DFT results

1. KTl₂O₂F₃ [R3̄m]: HSE06 calculated band gap 1.7 eV
2. MgMnCu2As2 [P4mm]: r2SCAN calculated band gap 0.0 eV
3. KFeI₄ (potassium iron iodide) [I4₁/a]: r2SCAN+rVV10 calculated band gap 1.3 eV
4. La₂TiH₂O₄ [Fmm2]: r2SCANh calculated band gap 3.0 eV
5. Li₆Zr₂O₇ (lithium zirconium oxide) [C2/c]: evGW0 calculated band gap 6.9 eV
6. MgO₂ (magnesium oxide) [Fm3̄m]: LAK calculated band gap 0.0 eV; vs experimental value: MgO2 (Pa-3): optical gap 4.41 eV (nanostructure, UV-Vis absorption)
7. NbRh [P63/mmc]: PW91 calculated band gap 0.0 eV; vs experimental value: NbRh (L1_0, P4/mmm): band gap 0 eV (a metal, no gap)
8. BiF₃ (bismuth fluoride) [R3̄]: HSE06+D3 calculated band gap 6.0 eV
9. gahnite (ZnAl₂O₄): HSE06@PBE calculated band gap 6.0 eV
10. SrO (strontium oxide) [P6₃/mmc]: HSE06 calculated band gap 4.0 eV; vs experimental value: SrO (Fm-3m): band gap 5.8 eV
11. KF [Fm-3m], -1% biaxial strain in the (001) plane: PBE0@PBE calculated band gap 9.2 eV; vs experimental value: unstrained KF (rock-salt, Fm-3m): band gap 11.0 eV (approximate)
12. AlSbO₄ [P3₁21], +1.5% (0001) biaxial strain: HSE06@PBE calculated band gap 4.4 eV
13. RbLi₂As (rubidium lithium arsenide) [Pmmn]: HSE06 calculated band gap 1.3 eV
14. LiPt₂Ag₂ intermetallic [R3̄m]: r2SCAN calculated band gap 0.0 eV
15. WNbC₂ (tungsten niobium carbide) [P6̄m2], at the lattice parameters of TaNbC₂: PBEsol calculated band gap 0.0 eV
16. Ir₂Pt₂Be₅ intermetallic [I4/mmm]: r2SCAN+rVV10 calculated band gap 0.0 eV